{"compound": "CaAl2O4 (monocalcium aluminate)", "space_group": "P21/m", "system": "+2.4% [100] uniaxial strain, lateral dimensions fixed", "lab value": "unstrained CaAl2O4 (P21/c): refractive index 1.643 (at 589 nm)", "method": "r2SCAN meta-GGA", "lowest ω_opt(Γ) (< 0 if imaginary) [1/cm]": 143.6, "direction-averaged optical dielectric constant": 3.096, "directionally averaged long-wavelength refractive index": 1.760}
{"compound": "NiFe3Si", "space_group": "P213", "method": "r2SCAN meta-GGA", "remark": "metallic, and in good metals electrons carry most of the heat", "bulk-to-shear modulus ratio": 2.22, "vl [km s⁻¹]": 6.38, "speed of sound (transverse waves) [km s⁻¹]": 3.39, "Debye-averaged speed of sound [km s⁻¹]": 3.79, "ΘD [K]": 498, "glass limit of κ_lat [W/m·K]": 1.4}
{"compound": "V2TaO6", "space_group": "Amm2", "method": "r2SCAN+SOC", "spin-only saturation magnetization μ₀M_s [T]": 0.36}
{"compound": "Zr3VTe8", "space_group": "C2/m", "method": "r2SCAN+rVV10", "heat of formation [eV/atom]": -0.9}
{"compound": "FeB-type zirconium monogermanide (001) surface", "system": "8.1 Å thick", "method": "r2SCAN+SOC", "work function [eV]": 3.8}
{"compound": "TiNiSr2O6", "space_group": "Fm-3m", "method": "r2SCAN meta-GGA", "r2SCAN Eg w/o SOC [eV]": 0.55}
{"compound": "Tb2PmK3Se6", "space_group": "C2/m", "method": "r2SCAN+rVV10", "mean atomic volume [Å^3/atom]": 29}
{"compound": "SnCoCuS4", "space_group": "Imma", "method": "r2SCAN meta-GGA", "root-mean-square displacement of Cu along one axis at 0 K [angstrom]": 0.049, "root-mean-square displacement of Co along one axis at 0 K [angstrom]": 0.038, "root-mean-square displacement of Sn along one axis at 0 K [angstrom]": 0.035, "root-mean-square displacement of S along one axis at 0 K [angstrom]": 0.046}
{"compound": "gibbsite (aluminium hydroxide)", "method": "r2SCAN+rVV10", "mean Bader basin volume V_Bader of Al [Å³]": 3.2, "mean Bader basin volume V_Bader of O [Å³]": 13.7, "mean Bader basin volume V_Bader of H [Å³]": 1.9}
{"compound": "C14H14CdCl2N2O4", "space_group": "P-1", "method": "r2SCAN+rVV10", "electron effective mass m* [m_e]": 4.30}
{"compound": "Hf4CaSr3O12", "space_group": "Pm", "system": "nitrogen incorporated on the oxygen sublattice (N(O)), on the 2c site with fractional coordinates (0.71, 0.29, 0.69)", "method": "DD-RSH-CAM", "remark": "further charges may be stable", "charge-state transition level (3+/2+) referenced to the VBM [eV]": 2.38, "charge-state transition level (3+/2+) under the CBM [eV]": 4.92, "charge-state transition level (2+/0) referenced to the VBM [eV]": 2.75, "charge-state transition level (2+/0) under the CBM [eV]": 4.55, "charge-state transition level (0/-) referenced to the VBM [eV]": 3.30, "charge-state transition level (0/-) under the CBM [eV]": 4.00}
{"compound": "Sc3Pt12Al", "space_group": "P4/mmm", "method": "r2SCAN meta-GGA", "electronic density of states N(EF) with SO coupling [per eV per atom]": 0.67, "cohesive energy with SOC [eV/atom]": 5.83}
{"compound": "FeSc2Pa (031) surface", "space_group": "Pnma", "method": "r2SCAN meta-GGA", "surface energy [J/m2]": 1.3}
{"compound": "YGe2", "space_group": "P6/mmm", "system": "at the lattice parameters of YSi2", "method": "PET-OMat-S (machine-learned potential)", "remark": "without LO-TO splitting", "ω_max(Γ) [1/cm]": 289}
{"compound": "ReNa3Rb2O6", "space_group": "C2/m", "system": "fluorine incorporated on the oxygen sublattice (F(O)), Wyckoff 4i, x = 0.3, y = 0, z = 0.67, growth conditions giving the defect its lowest formation energy", "method": "r2SCAN with HSE06 band edges", "remark": "further charges may be stable", "formation energy E_f of the defect with charge +1 for a Fermi level at the top of the valence band [eV]": -2.00}
{"compound": "P4/mmm NbIr(101) deposited on R-3m PdCoO2(0001)", "method": "r2SCAN+rVV10", "work of separation [J/m2]": 5.62, "minimum interfacial distance [angstrom]": 2.69, "work function of NbIr minus that of PdCoO2 [eV]": -0.06}
{"compound": "RhW3Nb4", "space_group": "Pmmm", "method": "r2SCAN meta-GGA", "imaginary part of the interband dielectric function at 0.5 eV": 101, "imaginary part of the interband dielectric function at 0.75 eV": 64, "imaginary part of the interband dielectric function at 1 eV": 58, "imaginary part of the interband dielectric function at 1.25 eV": 55, "imaginary part of the interband dielectric function at 1.5 eV": 50, "imaginary part of the interband dielectric function at 2 eV": 28}
{"compound": "TiIn2", "space_group": "I41/amd", "method": "r2SCAN meta-GGA", "volumetric mass density [g/cc]": 7.60, "energy relative to competing phases [meV per atom]": 86, "cohesive energy [eV/atom]": 3.33, "density of states at the Fermi level [per eV per atom]": 0.38}
{"compound": "Li2InHP2O8", "space_group": "P21", "method": "r2SCAN shifted to the HSE06 gap", "direct absorption edge (α = 1 μm⁻¹) [eV]": 6.92, "calculated absorption onset energy minus bandgap [eV]": 0.78, "direct absorption edge (α = 10 μm⁻¹) [eV]": 7.36, "direct contribution to the absorption coefficient at 589 nm [per μm]": 0.00, "ideal solar cell efficiency for a 0.5 μm thick absorber with direct absorption only [%]": 0.0}
{"compound": "Sc5HfIr6", "space_group": "Immm", "method": "r2SCAN meta-GGA", "ρλ along the worst axis [×10⁻¹⁶ Ω m²]": 39.6}
{"compound": "defect-spinel aluminium sulfide", "method": "r2SCAN with HSE06 band edges", "Fermi-level limit for hole doping measured upward from the top of the valence band [eV]": 0.61, "EC − EF at the n-type dopability limit [eV]": -0.11}
{"compound": "monoclinic silicon arsenide", "system": "under 6 GPa", "lab value": "SiAs (C2/m) at ambient pressure: band gap 1.45 eV (powder, diffuse reflectance)", "method": "HSE06+D3(BJ)", "calculated lowest direct bandgap [eV]": 0.730}
{"compound": "Pt2ZnO5", "space_group": "Pmn21", "method": "DFT (PBEsol)", "bulk modulus [GPa]": 208}
{"compound": "Ta5B6", "space_group": "Cmmm", "system": "T = 300 K", "method": "r2SCAN meta-GGA", "cubic anharmonic force as a percentage of the harmonic force at classical thermal displacements": 10, "4ph percentage of the scattering rate of heat-carrying modes": 4, "percentage contribution of tunneling to thermal conductivity": 0.00}